First-principles data

We ran r2SCAN+rVV10 on C$_6$H$_{13}$ClN$_2$ (space group Cmc2$_1$, #36) and found that its single-crystal elastic constant C11 is 18.8 GPa, its single-crystal elastic constant C12 is 9.6 GPa, its single-crystal elastic constant C13 is 8.9 GPa, its single-crystal elastic constant C22 is 31.7 GPa, its single-crystal elastic constant C23 is 12.8 GPa and its single-crystal elastic constant C33 is 17.0 GPa. We ran r2SCAN+rVV10 on Y3SnSe2 (space group Immm) and found that its optical absorption per unit volume of a small spherical particle in water between 400 and 700 nm is 16 μm²/μm³ and its optical absorption per unit volume of a small spherical particle in water between 700 and 1350 nm is 12 μm²/μm³. We ran r²SCAN on CrB-type GaNd (ISPIN = 1) and found that its formation energy is -0.70 eV per atom. We ran r2SCAN shifted to the HSE06 gap on Cs$_3$SeO$_4$F (space group I4/mcm, #140) and found that its direct optical absorption onset E$_{onset}$ at 1 μm⁻¹ is 7.05 eV, its calculated onset–gap separation (E$_{onset}$ − E$_{gap}$) is 0.83 eV, its direct optical absorption onset E$_{onset}$ at 10 μm⁻¹ is 7.55 eV, its direct absorption coefficient at 589 nm is 0.00 per μm and its ideal solar conversion efficiency of a 0.5 micron thick PV cell without phonon-assisted absorption is 0.0 %. When AlPt$_4$Mg$_2$La (space group R$\bar{3}$m, #166) is calculated with r²SCAN, the per-atom electron population of the occupied La(5d) states is 2.1, the barycentre of the filled part of the La 5d band referenced to the Fermi energy is -2.17 eV, the per-atom electron population of the occupied La(4f) states is 0.2, the barycentre of the filled part of the La 4f band referenced to the Fermi energy is -1.73 eV, the per-atom electron population of the occupied Pt(5d) states is 9.2 and the barycentre of the filled part of the Pt 5d band referenced to the Fermi energy is -3.24 eV. When Y2V2O7 (space group Fd-3m) is calculated with r2SCAN+U, the magnetic ordering (Curie) temperature is 59 K, the molecular-field ordering temperature is 85 K, the Weiss temperature θ$_W$ is 85 K, the width of the magnon spectrum is 58 meV, the spin-wave stiffness is 105 meV Å² and the exchange stiffness is 0.68 pJ/m. Measurements on it find a Curie temperature of 68 K (on a bulk sample). We ran r2SCAN with spin–orbit coupling on C$_{18}$H$_{16}$BrN (space group P$\bar{1}$, #2) and found that its valence-band spin-splitting energy is 0.00 meV, its VB spin-splitting coefficient α is 0.00 eV Å, its CB spin splitting is 0.00 meV and its spin-splitting coefficient α for conduction electrons is 0.00 eV Å. When Sr$_2$SeO$_5$ (space group I4mm, #107) is calculated with r²SCAN, the effective mass of holes in the a–b plane is 2.0 mₑ and the hole eff. mass (c direction) is 11 mₑ. When VCs$_2$Se$_3$ (space group Cmcm, #63) is calculated with r²SCAN, the modulus of elasticity in shear is 11 GPa and the Young's modulus E is 28 GPa. We ran PET-OMat-S (machine-learned potential) on CaSrNI (space group P6$_3$mc, #186) (remark: without LO-TO splitting) and found that its highest-frequency Γ mode without LO–TO splitting is 420 cm⁻¹. We ran r²SCAN on β-AlAu$_2$(100) (2 Au termination above Au, 2 Au and 2 Al) and found that its γ$_{surf}$ is 1.21 J m-2. We ran r²SCAN on Mg$_2$AsI (space group R3m, #160) and found that its cell volume per atom is 27.4 Å³ per atom.